Task: estimate the r²SCAN result for Sr3ZrO5 in P-1.
Answer: net spin moment 0.00 μB per atom

Q: What does HSE06 give for the (101) BaZn2P2 surface in No. 139 (P termination above Zn, from the bulk band edges)?
A: The valence band maximum below the vacuum level is 4.81 eV.
When BaZn2P2 (I4/mmm) is measured, the surface ionisation energy is 4.9 eV (powder, photoelectron yield spectroscopy).

Q: What does HSE06 give for Cu4Si in No. 87 (+0.5% axial strain in the [110] direction)?
A: The computed band gap is 0.00 eV.

Task: estimate the r²SCAN result for Ba2Ag4In3Ga in No. 115.
Answer: ⟨V_Bader⟩(Ba) 28.3 Å3, ⟨V_Bader⟩(Ag) 26.0 Å3, ⟨V_Bader⟩(In) 26.1 Å3 and ⟨V_Bader⟩(Ga) 23.4 Å3

Task: estimate the r²SCAN result for Ta3Ga in No. 63.
Answer: volumetric mass density 14.83 g cm⁻³, average distance from each atom to its closest neighbor 2.767 angstrom, unit-cell edge length a 6.205 angstrom, b 9.498 angstrom, unit cell dimension c 4.654 angstrom and mean bond length at the Ga site for 12-fold coordination 2.909 angstrom

Q: What does HSE06+D3 give for CdZnS2 in No. 122?
A: The volume per atom is 21.7 A^3/atom.

Q: What does r²SCAN give for Ba2Cd2Au4ZnHg in No. 21?
A: The volumetric mass density is 10.22 g cm⁻³, the average distance from each atom to its closest neighbor is 2.874 angstrom, the unit-cell edge length a is 6.443 angstrom, the b is 12.26 angstrom, the unit cell dimension c is 6.390 angstrom and the average Hg-site bond length (8 nearest neighbors) is 3.088 angstrom.

Task: estimate the r²SCAN result for CaCm2S4 in I-42d.
Answer: magnitude of the Cm spin magnetic moment with spin-orbit coupling 6.54 μ_B

Task: estimate the r2SCAN+rVV10 with HSE06 band edges result for the Ge(100) (Fd-3m)/LiO(10-12) (P63/mmc) heterointerface, lattice match 2.
Answer: barrier height for holes going from the film to the substrate 1.46 eV and barrier height for electrons going from the substrate to the film -2.24 eV

Q: What does HSE06 give for Pb2WO5 in No. 12?
A: The computed band gap is 3.99 eV.
Experiment gives it an optical gap of 3.9 eV (at an unstated temperature, by ultraviolet and visible reflectance, on a powder).

Task: estimate the HSE06 result for HfZrSnC in No. 186.
Answer: computed band gap 0.00 eV

Q: What does r²SCAN give for ZnAlCr4S8 in No. 216?
A: The ω_max is 409 cm⁻¹, the average phonon frequency ⟨ω⟩ is 249 cm⁻¹, the Debye temperature θ_D from the average phonon frequency is 478 K, the largest gap in the vibrational density of states (VDOS) is 11 cm⁻¹, the ZPE is 46.4 meV/atom and the specific heat at constant volume at 298 K is 0.550 J/(g K).

Task: estimate the r²SCAN result for Li2AgGe in No. 166.
Answer: perceptual lightness L* 70, a* (CIELAB colour) 17, CIELAB b* 16 and chroma C* 23

Q: What does r2SCAN+rVV10 give for RaSr2Te3 in No. 164?
A: The electron DOS effective mass is 0.95 mₑ, the effective density of states at the conduction band edge at 300 K is 2.3e+19 cm^-3, the energy of the next conduction band above the lowest one is 1.31 eV, the effective mass of holes is 0.71 mₑ, the DOS effective mass m*_DOS (holes) is 0.86 mₑ and the effective density of states in the valence band at 300 K is 2e+19 cm^-3.

Q: What does BEEF-vdW give for NbAlN in P4/nmm?
A: The computed band gap is 0.00 eV.

Task: estimate the r²SCAN result for the (100) Cd4FeOSe4 surface in No. 82 (9.1 Å slab) (remark: doubtful).
Answer: electronic density of states near the Fermi level (within about 0.2 eV) 0.174 states/eV per atom

Task: estimate the r2SCAN with HSE06 band edges result for a Be interstitial in Be2PN3 in No. 36.
Answer: zero-phonon line energy E_ZPL for capture of a hole by the defect with charge 0 3.78 eV, Franck–Condon shift for hole capture at charge 0 2.22 eV, luminescence band maximum for radiative capture of a hole by the defect with charge 0 1.57 eV and emission bandwidth at 300 K for hole capture by a center of charge 0 0.96 eV

Task: estimate the r2SCAN + spin-orbit coupling result for CB electrons in tetragonal KN3.
Answer: 600 K Seebeck coefficient when doped to 1e+18 carriers per cubic centimeter -642 μV K⁻¹, 600 K Seebeck coefficient when doped to 1e+19 carriers per cubic centimeter -444 μV K⁻¹, 600 K Seebeck coefficient when doped to 1e+20 carriers per cubic centimeter -257 μV K⁻¹ and 600 K Seebeck coefficient when doped to 1e+21 carriers per cubic centimeter -121 μV K⁻¹

Q: What does r²SCAN give for half-Heusler NbCoGe?
A: The single-crystal elastic constant C11 is 341 GPa, the single-crystal elastic constant C12 is 122 GPa and the single-crystal elastic constant C44 is 107 GPa.

Task: estimate the r²SCAN result for MnFe2SnN in No. 123.
Answer: plasma frequency ω_p 3.74 eV, RMS Fermi velocity 4.05 ×10⁵ m/s, resistivity–mean free path product (ρλ) 15.6 ×10⁻¹⁶ Ω m², ħω_p,min 3.43 eV, maximum plasma energy ħω_p 4.30 eV and electrical resistivity times electron mean free path (ρ·λ) for transport along the best axis 11.4 ×10⁻¹⁶ Ω m²

Task: estimate the r²SCAN result for Ba4AgTi3O12 in Im-3m.
Answer: density of states at the Fermi level 0.17 per eV per atom

Task: estimate the r²SCAN result for BaMgPH in No. 129 (at the lattice parameters of BaMgAsH).
Answer: polycrystalline shear modulus in the Voigt-Reuss-Hill approximation 25.14 GPa, modulus of elasticity (Hill average) 60.71 GPa, elastic constant C11 89.32 GPa, elastic constant C12 4.92 GPa and elastic constant C13 20.98 GPa

Task: estimate the r2SCAN+rVV10 result for Cu2CrSe4 in No. 121 (600 K).
Answer: a-axis lattice thermal conductivity 2.8 W/(m·K), b-axis lattice thermal conductivity 2.8 W/(m·K) and phonon thermal conductivity parallel to c 0.65 W/(m·K)

Q: What does r2SCAN with HSE06 band edges give for antisite Cu on the Hf sublattice in Cu2HfTe2Se in No. 12 (in the growth environment that most promotes this defect) (remark: further charges may be stable)?
A: The defect formation energy at the valence band maximum (q = -1) is 1.82 eV, the defect formation energy at the valence band maximum (q = -2) is 1.90 eV and the defect formation energy at the valence band maximum (q = -3) is 2.77 eV.

Task: estimate the HSE06 result for CH3LaO7S in No. 78.
Answer: computed band gap 6.50 eV

Task: estimate the r2SCAN+rVV10 result for the Pt(100) (Fm-3m)/Pd7Se2(001) (P21/c) interface.
Answer: work per unit area to separate the interface into two free surfaces 3.06 J m⁻², smallest cross-interface atomic separation 2.46 angstrom and ΔΦ (film relative to the substrate) 0.875 eV

Q: What does r2SCAN shifted to the HSE06 gap give for Tl2Ga2Sb2O7 in No. 164?
A: The long-wavelength index of refraction is 1.99, the high-frequency dielectric constant is 3.94, the RI at 589 nm is 2.05, the double refraction at long wavelengths is 0.027, the double refraction for 589 nm light is 0.032 and the Abbe number is 20.

Task: estimate the r²SCAN result for Zr6MoRh in No. 139.
Answer: ⟨V_Bader⟩(Zr) 19.6 Å3, ⟨V_Bader⟩(Mo) 22.6 Å3 and ⟨V_Bader⟩(Rh) 24.1 Å3

Task: estimate the r2SCAN+rVV10 result for KTl2NbO4 in No. 31.
Answer: volume per atom 21.5 A^3/atom

Task: estimate the r²SCAN result for an Al substitutional on Zn (site 5 of 8) in Zn8SeTe7 in No. 156 (1/24 substitution) (remark: doubtful: the k-mesh, or the interpolation on it, may be too coarse).
Answer: computed widest gap in the density of states around E_F 1.047 eV

Q: What does r²SCAN give for PtAg5 in No. 189?
A: The volume per atom is 16.9 A^3/atom.

Task: estimate the optPBE-vdW result for the (11-20) RuCuZn2 surface in No. 166 (13.4 Å slab).
Answer: electronic density of states near the Fermi level (within about 0.2 eV) 0.605 states/eV per atom